DFT results

[PBEsol, harmonic] SbPO₄ in No. 11: minimum PBEsol ω_opt at Γ (< 0 if imaginary) = 73 cm^-1, highest Γ-point phonon frequency without LO-TO splitting (PBEsol) = 1064 cm^-1, PBEsol-calculated frequency of the lowest-lying cell-doubling phonon (negative for an unstable mode) = 21 cm^-1, most negative phonon frequency (PBEsol, 0 if no imaginary modes) = 0 cm^-1, maximum phonon frequency (PBEsol) = 1155 cm^-1, centroid of the PBEsol phonon density of states = 439 cm^-1; vs observed: highest zone-centre phonon 1053 cm⁻¹ (monoclinic layered, powder, 300 K, Raman scattering)
[r2SCAN+SOC] D022 NbGa₃ (remark: The undoped crystal's own electrons and holes change the coefficient by 10 μV/K or more up to 10²¹ per cm³ at 300 K, up to 10²¹ at 600 K and up to 10²¹ at 900 K, and the second set's often at heavier doping and lower temperature too. Those values, of which some even have their sign reversed, hang on the overlap, and on giving electrons and holes the same relaxation time. HSE06 gives these bands no gap): intrinsic conductivity normalised by the relaxation time τ at 300 K = 82 ×10¹⁸ per Ω m s, intrinsic conductivity normalised by the relaxation time τ at 600 K = 85 ×10¹⁸ per Ω m s, intrinsic conductivity normalised by the relaxation time τ at 900 K = 90 ×10¹⁸ per Ω m s
[r2SCAN+U] Ag₂Cu₃F₁₀ in No. 1: energy above the convex hull = 87 meV atom⁻¹, ρ = 5.14 g/cm^3
[r2SCAN with HSE06 band edges] Y₆WO₁₂ in No. 148, Zr at the Y position (remark: further charges may be stable): no. of unpaired electrons for defect charge +1 = 0.00, no. of unpaired electrons for defect charge 0 = 1
[r2SCAN+rVV10] RaSr₂S₃ in No. 164: ΔEf = -2.4 eV per atom
[rVV10] SnCl₂ in No. 12 (remark: without LO-TO splitting): highest phonon wavenumber at q = 0 (without LO–TO splitting) = 225 cm^-1
[r2SCAN meta-GGA] Ti₅Zn₄Ga in No. 123: reflection dip wavelength λ_dip = 470 nm, dip reflectance = 48 %
[r2SCAN+rVV10] Tb₂Ge₂O₇ in No. 92: mean atomic volume = 13 Å³/atom; vs observed: volume 13.32 Å³/atom (diffraction)
[r2SCAN meta-GGA] YPd₅P in No. 123: real part of the dielectric function at 633 nm = 3.9, Im(ε) at 633 nm = 29
[r2SCAN meta-GGA] Ba₂YV₃O₁₁ in No. 14: ΔEf = -3.1 eV per atom
[r2SCAN+U] Zn₃Fe₈GaO₁₆ in No. 6: valence band effective density of states Nv at 300 K = 1.4e+20 cm^-3, separation of the two highest valence bands in the VBM spin channel = 1.74 eV, absolute energy difference between the majority- and minority-spin VBMs = 0.97 eV
[r2SCAN meta-GGA] Ra(HF₂)₂ in No. 70: occupation n_1s per H atom = 0.3, centre of gravity of the occupied H 1s states with respect to the top of the valence band = -4.57 eV, occupation n_2p per F atom = 5.7, centre of gravity of the occupied F 2p states with respect to the top of the valence band = -0.96 eV
[r2SCAN meta-GGA] CeTh₂C₆ in No. 15: ΔEf = -0.4 eV per atom
[r2SCAN+rVV10] YScSe₃ in No. 63: ρ = 5.26 g/cm^3, E_compound − E_competing phases = 2 meV atom⁻¹, atomization energy per atom = 5.41 eV per atom
[r2SCAN meta-GGA] Ca₇Zr(BO₃)₆ in No. 148: K0 = 104 GPa
[mBEEF] AgCuCd₄ in No. 12, in the unit cell of AgCuZn₄: density of states N(E) averaged over approximately EF ± 0.2 eV = 0.183 states/eV per atom
[HSE06 hybrid DFT] CsCoF₃ in No. 12: calculated direct gap Eg^dir = 4.85 eV
[r2SCAN+rVV10 with HSE06 band edges] BaZnOS (010) on an As₂O₅ (100) substrate: VBO (BaZnOS relative to As₂O₅) = 2.80 eV, CBO (BaZnOS relative to As₂O₅) = 2.39 eV
[r2SCAN meta-GGA] Nb₄NiGa in No. 124: C_abs/V of a small sphere in water (400–700 nm) = 12 μm²/μm³, C_abs/V of a small sphere in water (700–1350 nm) = 3.5 μm²/μm³
[r2SCAN meta-GGA] Ba₄V₂O₈Te in No. 12: ρ = 4.81 g/cm^3, atomization energy per atom = 5.77 eV per atom
[r2SCAN+U] monoclinic BiMnO₃ in No. 15: r.m.s. amplitude of vibration of oxygen parallel to the a axis at 298 K = 0.093 Å, square root of the b-axis mean-square displacement of O at 298 K = 0.091 Å, r.m.s. amplitude of thermal vibration of O along the c-axis at T = 298 K = 0.101 Å
[r2SCAN meta-GGA] Lu2BiO2 in I4/mmm: shear modulus of elasticity = 37.1 GPa, E = 96.6 GPa, Poisson's ratio σ = 0.30, ρ = 10.3 g/cm^3, hydrostatic bulk modulus = 79.2 GPa, universal elastic anisotropy index = 1.3
[PBEsol on HSE06 bands+SOC] ordered ZnTe₀.₇₅Se₀.₂₅ in No. 215, conduction-band electrons: carrier drift mobility (300 K) = 920 cm² V⁻¹ s⁻¹, weighted mobility μw at 300 K = 51 cm² V⁻¹ s⁻¹, diffusion constant at 300 K = 24 cm²/s, momentum scattering time (300 K) = 79 fs, acoustic phonon contribution to resistivity (to the nearest 5%) = 0.00, conductivity mass (300 K) = 0.15 mₑ
[r2SCAN+rVV10] Tl4Sc3NpTe8 in R-3m: electron effective mass for density of states calculations = 2.8 mₑ, effective density of states in the conduction band at 300 K = 1.1e+20 cm^-3, E(next same-spin CB) − E(lowest CB) = 0.00 eV, hole effective mass mp* = 0.26 mₑ, hole DOS mass mdh = 0.27 mₑ, valence band effective density of states Nv at 300 K = 3.5e+18 cm^-3
[r2SCAN meta-GGA] ScHf₃Ge₄ in No. 6: K0 = 125 GPa
[r2SCAN meta-GGA] Zr6Pd7Al16 in Fm-3m: phonon free energy at 50 K = 41 meV atom⁻¹, phonon free energy at 100 K = 39 meV atom⁻¹, phonon free energy at 200 K = 25 meV atom⁻¹, phonon free energy at 298 K = 1 meV atom⁻¹, phonon free energy at 600 K = -113 meV atom⁻¹, phonon free energy at 1000 K = -322 meV atom⁻¹
[r2SCAN+rVV10] InSbSe, 2D form (remark: doubtful): EA = 3.8 eV
[N12] Pt5S3Se6Te in P3m1 (remark: doubtful: it includes the strain energy of another functional's geometry): ΔEf = -0.3 eV per atom
[r2SCAN+U] Mg₁₄NiCoO₁₆ in No. 47: electric field gradient Vzz at Ni = -0.84 ×10²¹ V/m², EFG asymmetry (Ni) = 0.28, modulus of the nickel nuclear quadrupole coupling e²Qq/h = 3.31 MHz, highest zero-field quadrupole resonance frequency of the Ni nuclei = 1.68 MHz, electric field gradient Vzz at Co = 10.8 ×10²¹ V/m², EFG asymmetry (Co) = 0.12
[HISS] Fe₂PtB₂ in No. 127, in the unit cell of Fe₂NiB₂: density of states N(E) averaged over approximately EF ± 0.2 eV = 0.227 states/eV per atom, degree of spin polarisation around EF = -11.85 %, maximum spin magnetic moment on a single atom = 2.644 μ_B
[r2SCAN meta-GGA] Cs₃ZnF₅ (101) surface in No. 140: surface energy per unit area = 0.3 J m⁻²
[r2SCAN meta-GGA] SrNi₂P₄ in No. 139: stiffness coefficient c11 = 177 GPa, stiffness coefficient c12 = 93.3 GPa, stiffness coefficient c13 = 75.6 GPa, stiffness coefficient c33 = 165 GPa, stiffness coefficient c44 = 54.0 GPa, stiffness coefficient c66 = 48.4 GPa